Simulation summary

* monoclinic Ca4Ni3C5 in C2/m: r²SCAN bulk modulus B0 87 GPa
* hexagonal Hf6PdTe2 in P-62m: r²SCAN real part of the relative permittivity at 633 nm -1.6, imaginary dielectric function ε2(633 nm) 20
* AlSbF8 in C2/m: r²SCAN total magnetic moment per atom 0.00 μB per atom
* tetragonal Mg2Ru2P in P4/mbm: PET-OMat-S (machine-learned potential) cell volume per atom 16.0 Å^3/atom
* monoclinic La8RuRh2Ir in P2/m: r²SCAN free-carrier plasma frequency 2.61 eV, RMS Fermi velocity 3.40 ×10⁵ m/s, ρλ 26.1 ×10⁻¹⁶ Ω m², minimum plasma frequency 2.37 eV, Drude plasma energy (maximum over directions) 2.79 eV, product of bulk resistivity and mean free path (ρ0λ) along the optimal axis 23.4 ×10⁻¹⁶ Ω m²
* monoclinic ZnMnN in Cm: r2SCAN with spin–orbit coupling magnetic anisotropy energy density 0.54 MJ/m³, magnetocrystalline anisotropy energy 0.12 meV per magnetic atom
* monoclinic AlInGa2N2As2 in Pm, biaxial ε∥ = +4.5%, (001) plane: MVS calculated Eg (direct) 0.858 eV
* CsKZrS3 in C2/c, Cr on Zr's site: r2SCAN+rVV10 with HSE06 band edges (remark: further charges may be stable) no-phonon line energy for hole trapping by the defect in charge state -1 1.75 eV, Franck-Condon shift dFC for capture of a hole by a center of charge -1 0.68 eV, mean energy of the phonons coupled to hole capture by a centre of charge -1 28 meV, Huang–Rhys factor (lower bound) for hole capture in the -1 charge state 24.6, classical nonradiative hole-trapping barrier (defect charge -1 before capture) 0.42 eV, free-to-bound emission peak (radiative hole capture, initial q = -1) 1.07 eV
* Sr2Fe(CN)2 in Ibam: r²SCAN conduction-band density-of-states effective mass 6.0 m₀, effective density of states in the conduction band at 300 K 3.7e+20 per cm³, E_CB2 − E_CB1 0.14 eV, hole effective mass 0.99 m₀, mdh* 1.8 m₀, effective valence band density of states (300 K) 6e+19 per cm³
* MoPd7 in C2/m: r²SCAN bulk modulus B0 204 GPa
* orthorhombic Zn2TaN3 in Cmc2_1: GW (G₀W₀@r2SCAN) calculated minimum vertical gap between the valence and conduction bands 3.72 eV, quasiparticle residue at the top of the valence band 0.77, quasiparticle renormalization factor Z at the CBM 0.80, calculated band gap with SOC 3.60 eV, calculated Eg^dir (with SOC) 3.69 eV [experiment: Zn2TaN3 (alloy, P63mc): band gap = 2.4 eV (film, UV-Vis absorption)]
* La8IrIn3 in P63mc: r²SCAN Bader volume averaged over La sites 27.8 Å3, Bader volume averaged over Ir sites 35.4 Å3, Bader volume averaged over In sites 42.2 Å3